{"formula": "Ti2SrBaO6", "sg": "#123", "xc": "hybrid DFT (HSE06)", "calculated least direct gap [eV]": 3.50, "calculated band gap with spin-orbit coupling [eV]": 3.26, "measured": "Ba0.5Sr0.5TiO3 (alloy, Pm-3m): optical gap 3.96 eV (film); Ti2SrBaO6 (alloy, Pm-3m): smallest direct gap 3.96 eV (film, optical transmittance)"}